According to r²SCAN, Na2LiIrO4 (space group P2/m) (at 600 K) has a phonon thermal conductivity along the a axis of 2.0 W/mK, a LTC along the b-axis of 6.0 W/mK and a κ_lat (c axis) of 2.3 W/mK. At the r²SCAN level, PbZrF₆ (space group Cmme) shows a me* (DOS) of 9.1 m_e, a NC (300 K) of 6.8e+20 cm^-3, an energy separation to the next conduction band of 0.36 eV, an effective mass of holes of 1.0 m_e, a valence-band density-of-states effective mass of 1.5 m_e and a valence band effective density of states Nv at room temperature of 4.7e+19 cm^-3. According to r²SCAN, AgAu₄ (space group Immm) has an average volume of silver atoms by Bader partitioning of 15.4 Å^3 and an average volume of gold atoms by Bader partitioning of 18.0 Å^3. At the BLYP level, Sr₃Cu₂Sc₂O₅S₂ (space group I4/mmm) shows a theoretical minimum direct band gap of 1.48 eV. Measurements on Sr3Cu2Sc2O5S2 (I4/mmm) find a band gap of 3.3 eV (polycrystal, 295 K, diffuse reflectance). According to r2SCAN+rVV10, hexagonal MoP(0001)/rhombohedral Ge₄As₂Te₇(0001) (remark: this method failed a lab check: work of separation) has a work of separation (WoS) of 2.94 J m-2. According to r²SCAN, Hf₄AuC₂N (space group R3̄m) has a 2p orbital population per N atom (occupied states) of 4.2 and an EF-referenced center of mass of the occupied N 2p partial DOS of -5.00 eV. At the PET-OMat-S (machine-learned potential) level, zirconium replacing tantalum (site 1 of 3) in Ta₃Nb₂C₂N₃ (space group P3m1) (1 of 12 replaced) shows a ΔE_sub of 0.4 eV. At the r2SCAN, from the optical spectrum level, Ca₃LaIr (space group P4/mmm) shows a free-carrier plasma energy of 3.06 eV. According to r2SCAN with HSE06's shift, amorphous Se₆₇Si₂₀As₁₃ (remark: a learned potential made the glass; this method failed a lab check: Tauc gap, between like materials) has a theoretical Tauc bandgap Eg of 2.035 eV. According to r2SCAN+rVV10, P6/mmm HfB2(11-20) on 4H SiC(11-20) (remark: this method failed a lab check: work of separation) has a work of separation (WoS) of 3.48 J m-2. At the MACE-MPA-0 (machine-learned potential) level, YSc₃InN₅ (space group Imm2) shows a Hill shear modulus of 125.3 GPa, an isotropic Young's modulus in the Voigt–Reuss–Hill (VRH) scheme of 304.3 GPa, a Poisson's ratio (Hill) of 0.214, a polycrystalline longitudinal sound velocity of 7.958 km s⁻¹, a transverse wave speed cT in a polycrystalline solid of 4.801 km s⁻¹ and a Debye temperature ΘD from the average sound velocity of 681.4 K. According to HSE06, SrFe₂Se₄ (space group I4/m) (+0.8% isotropic strain within the (001) plane) has a theoretical band gap Eg of 0.0 eV. According to HSE06+BSE, LiLuS₂(001) (space group I4₁/amd) (8.1 Å thick layer) (remark: doubtful) has a binding energy Eb of the lowest-energy direct exciton of 0.631 eV and a lowest bright exciton energy of 2.509 eV. According to GGA-PBEsol, β-MgMoO₄ has an optical transition energy (median) of 7.275 eV. According to r2SCAN with HSE06 band edges, Be on B's site in Mg8B5N10I (space group Imma) (site 8h at 0 0.11 0.1) (remark: further charges may be stable) has an E_ZPL (electron capture, initial charge 0) of 2.45 eV, a reorganisation energy λ for electron capture by a centre of charge 0 of 0.57 eV, a mean energy of the phonons coupled to electron capture by a center of charge 0 of 69 meV, a HR factor S, lower limit (e⁻ capture, charge state 0) of 8.2, a classical barrier for electron capture by multiphonon emission at a center of charge 0 of 1.56 eV and a vertical emission energy for radiative electron capture by the 0 state of 1.88 eV. According to r²SCAN, Li₃Zn₂SbO₆ (space group C2/m) has an average phonon frequency of the Li atoms of 304 1/cm, an average phonon frequency of the Zn atoms of 179 1/cm, an average phonon frequency of the Sb atoms of 240 1/cm and an average phonon frequency of the O atoms of 423 1/cm. At the r²SCAN level, the (100) surface of half-Heusler MnNiSb (space group F-43m) (ending in half a plane of Ni over MnSb) shows an E_surf of 1.4 J m-2. At the r²SCAN level, scrutinyite (PbO₂) shows a bulk modulus B0 of 125 GPa. As measured, it has a bulk modulus of 141 GPa (II). At the r²SCAN level, PbNbVO6 (space group P3) shows a me* of 3.30 m_e. At the r²SCAN level, ErWO₄Br (space group P1̄) shows a C44 of 16.6 GPa, a C55 of 27.0 GPa, a C66 of 19.1 GPa, a C14 of -0.1 GPa, a C15 of 4.1 GPa and a C16 of 4.0 GPa. At the r²SCAN level, PdSnS (space group Pca2₁) shows a ratio of bulk to shear moduli (K/G) of 2.06, a longitudinal sound velocity of 4.86 km s⁻¹, a transverse elastic wave velocity vt of 2.64 km s⁻¹, a Debye sound velocity vD of 2.94 km s⁻¹, a Debye temperature θD of 325 K and a minimal lattice thermal conductivity (k_min) of 0.78 W/mK. At the HSE06 level, a complex of titanium replacing aluminum and beryllium replacing aluminum in 2H-AlN shows a complex binding energy (Be_Al[0] + Ti_Al[+] ⇌ (Be_Al-Ti_Al)[+], positive if bound) of 0.09 eV, a complex binding energy (Be_Al[-] + Ti_Al[+] ⇌ (Be_Al-Ti_Al)[0], positive if bound) of 0.69 eV, a complex binding energy (Be_Al[-] + Ti_Al[0] ⇌ (Be_Al-Ti_Al)[-], positive if bound) of 0.18 eV and a complex binding energy (Be_Al[-] + Ti_Al[-] ⇌ (Be_Al-Ti_Al)[2-], positive if bound) of -0.43 eV. At the HSE06 level, Se (space group C222₁) shows an electronic part of the relative permittivity (εel) of 7.07, a refractive index n of 2.66, a birefringence of 0.527, an optical reflectivity at photon energies below Eg of 0.206 and an αel of 4.67 Å³ per formula unit. Experimentally, Se (amorphous) has a refractive index of 2.5 (298 K, zero-frequency limit, electronic part only). Experimentally, Se (trigonal, P3121) has a size of the birefringence of 1.04. Experimentally, Se (α-monoclinic, P21/c) has an electronic permittivity of 6.1. At the r²SCAN level, Zr₂GeAs (space group R3̄m) shows an electric field gradient (EFG) Vzz at zirconium nuclei of 0.00 ×10²¹ V/m², an electric field gradient (EFG) Vzz at germanium nuclei of -0.05 ×10²¹ V/m², a (Vxx − Vyy)/Vzz at the Ge site of 0.00, a magnitude of the Ge quadrupole coupling constant of 0.215 MHz, a maximum germanium nuclear quadrupole resonance (NQR) frequency of 0.036 MHz and an electric field gradient (EFG) Vzz at arsenic nuclei of -0.24 ×10²¹ V/m². According to r2SCAN+rVV10, Rb3LaY2S6 (space group C2/m) has a me* (DOS) of 1.4 m_e, a NC (300 K) of 4e+19 cm^-3, an energy separation to the next conduction band of 0.34 eV, an effective mass of holes of 1.1 m_e, a valence-band density-of-states effective mass of 2.0 m_e and a valence band effective density of states Nv at room temperature of 7.2e+19 cm^-3. According to r²SCAN, Pd₃Au₁₂In (space group P4/mmm) has a ρ × λ (worst axis) of 15.2 ×10⁻¹⁶ Ω m². At the r²SCAN level, tetragonal PdS (T = 300 K) shows a Λ_median of heat-carrying phonons of 150 nm, a median heat-carrier speed of 2.5 km s⁻¹ and a median relaxation time of heat-carrying phonons of 58 ps. At the r²SCAN level, ordered Sn₁.₂₅Si₀.₇₅Pb (space group P3m1) (at the lattice parameters of Sn₅Ge₄Si₃) shows a lowest optical phonon frequency at Γ (imaginary shown as negative) of -30.61 1/cm. At the r2SCAN+rVV10 level, ZnBeSe₂ (space group P4₁2₁2) shows a theoretical band gap Eg of 3.2 eV. At the HSE06 level, Sr₃CaNp₂N₆ (space group C2/m) shows a theoretical band gap Eg of 1.9 eV. According to r2SCAN+D3(BJ), Hf₂TaSe₃Te₃ (space group P3m1) (-1.5% isotropic strain within the (0001) plane) has a lowest optical phonon frequency at Γ (imaginary shown as negative) of 18.06 1/cm. According to HSE06, Ra2YV3O8 (space group Cmmm) has a theoretical minimum direct band gap of 1.18 eV and a theoretical energy gap including spin-orbit interaction of 1.18 eV.